Task: estimate the r2SCAN+U+rVV10 result for Tl4VCl7 (C2/m, #12).
Answer: distance to the convex hull 40 meV atom⁻¹, volumetric mass density 5.42 g/cc and formation enthalpy with spin-orbit coupling -1.196 eV per atom

Task: estimate the HSE06+SOC result for p-type carriers in Sr2ZnAsN (P2_1/m, #11).
Answer: Seebeck coefficient α for a doping density of 1e+18/cm³ at 600 K 536 μV K⁻¹, Seebeck coefficient α for a doping density of 1e+19/cm³ at 600 K 341 μV K⁻¹, Seebeck coefficient α for a doping density of 1e+20/cm³ at 600 K 163 μV K⁻¹ and Seebeck coefficient α for a doping density of 1e+21/cm³ at 600 K 32 μV K⁻¹

Task: estimate the HSE06 result for ordered Cs0.2K0.8Cl (Immm, #71).
Answer: calculated smallest direct band-gap energy Eg,dir 6.34 eV and calculated band-gap energy (incl. SOC) 6.28 eV

Task: estimate the r²SCAN result for La5In2Sn2 (Cmce).
Answer: per-atom electron population of the occupied La(5d) states 2.0, DOS-weighted average of E − EF over occupied La 5d states -1.44 eV, per-atom electron population of the occupied La(4f) states 0.1, DOS-weighted average of E − EF over occupied La 4f states -0.92 eV, per-atom electron population of the occupied In(5s) states 1.3 and DOS-weighted average of E − EF over occupied In 5s states -5.06 eV

Q: What does r²SCAN give for NaCaScF6 (P3)?
A: The volumetric mass density is 3.670 g/cc, the average nearest-neighbor distance ⟨dNN⟩ is 2.211 Å, the unit-cell parameter a is 5.856 Å, the cell length c is 3.383 Å and the average of the 9 shortest interatomic distances from the Sc site is 2.202 Å.

Q: What does r²SCAN give for La6AgAu5 (Immm, #71)?
A: The formation energy from the elements is -0.74 eV per atom.

Task: estimate the r2SCAN with HSE06 band edges result for a Mg monovacancy in dolomite (calcium magnesium carbonate) (remark: further charges may be stable).
Answer: unpaired electron count at charge -1 1 and unpaired electron count at charge -2 0.00

Task: estimate the HSE06 result for KSrUCl6 (P-31c, #163).
Answer: magnitude of the largest U magnetic moment within atomic spheres 2.72 μ_B

Task: estimate the HSE06 with r2SCAN's spin-orbit shift result for the PtSSe/HfS2 vdW heterojunction.
Answer: calculated bandgap of the bottom layer 2.01 eV and calculated bandgap of the top layer 2.11 eV

Q: What does HSE06+D3(BJ) give for C7H11NO5 (P-1) (remark: doubtful: the cell may not be fully relaxed)?
A: The calculated energy gap is 3.85 eV.

Task: estimate the r2SCAN+U result for AlMoO3 (P21/m).
Answer: average phonon frequency of the Al atoms 444 cm-1, average phonon frequency of the Mo atoms 221 cm-1 and average phonon frequency of the O atoms 488 cm-1

Q: What does r²SCAN give for YNbO4 (C2/m)?
A: The EFG tensor eigenvalue Vzz for Y is 1.91 ×10²¹ V/m², the Y-site field-gradient asymmetry parameter is 0.01, the EFG tensor eigenvalue Vzz for Nb is -3.99 ×10²¹ V/m², the Nb-site field-gradient asymmetry parameter is 0.06, the unsigned quadrupole coupling constant (QCC) of Nb is 30.9 MHz and the highest ν_NQR(Nb) is 5.14 MHz.

Task: estimate the r²SCAN result for BaPd5Ag7 (Imm2, #44).
Answer: minimum Pd–Pd interatomic distance 2.71 Å, closest Pd–Ag contact distance 2.72 Å, minimum Ag–Ag interatomic distance 2.76 Å and closest Ba–Ag contact distance 3.25 Å

Q: What does HSE06 give for ordered MgSn0.5Si0.5P2 (I-4, #82) (remark: doubtful: it includes the strain energy of another functional's geometry)?
A: The formation energy referenced to the I-42d phases of MgSiP2 and MgSnP2 is 4.938 meV atom⁻¹.

Task: estimate the r²SCAN result for iron germanium sulfide (Fe2GeS4) (Pnma, #62).
Answer: average phonon frequency of the Fe atoms 141 cm-1, average phonon frequency of the Ge atoms 205 cm-1 and average phonon frequency of the S atoms 247 cm-1

Q: What does PET-OMAD-S (machine-learned potential) give for arsenopyrite (iron arsenic sulfide)?
A: The atomic volume is 13.9 Å^3/atom.
Experiment gives FeAsS (P21/c) a volume of 14.62 Å³/atom (diffraction).

Task: estimate the r2SCAN+rVV10 result for K2AgSb (Cmcm, #63).
Answer: elastic shear modulus 10.5 GPa, E-modulus 27.0 GPa, ν 0.29, volumetric mass density 3.83 g/cc, hydrostatic bulk modulus 21.0 GPa and elastic anisotropy index Aᵁ 1.7

Task: estimate the r²SCAN result for AlTa3S6 (P6_3/mcm, #193).
Answer: electronic density of states at the Fermi level N(EF) 0.030 per eV per atom

Q: What does SevenNet-0 (machine-learned potential) give for InAlGa2O6 (Cm)?
A: The formation energy from the elements is -2.07 eV per atom.

Q: What does r2SCAN+rVV10 give for the (101) surface of LaCu2Sb2 (P4/nmm, #129)?
A: The surface energy is 0.82 J/m².

Task: estimate the r²SCAN result for Ba3O2(PO4) (Cm).
Answer: total magnetic moment per atom 0.00 μB/atom

Q: What does r²SCAN give for V2IrGa (Immm, #71)?
A: The per-atom electron population of the occupied V(3d) states is 4.0, the DOS-weighted average of E − EF over occupied V 3d states is -1.72 eV, the per-atom electron population of the occupied Ir(5d) states is 8.0, the DOS-weighted average of E − EF over occupied Ir 5d states is -3.71 eV, the per-atom electron population of the occupied Ga(4s) states is 1.1 and the DOS-weighted average of E − EF over occupied Ga 4s states is -7.99 eV.

Task: estimate the r2SCAN+DMFT at 600 K result for Mg2VO3 (Cm, #8) (double counting: following, kelvin: 600).
Answer: share of the density of states projected onto magnetic ions at the poorer gap edge in dynamical mean-field theory (0 if there is no gap or a wide band sets it) 91 %

Task: estimate the PET-OMAD-S (machine-learned potential) result for stannite-type silver zinc tin sulfide (+1% biaxial strain in the (110) plane, other dimensions held) (remark: without LO-TO splitting).
Answer: highest phonon wavenumber at q = 0 (without LO–TO splitting) 320 cm-1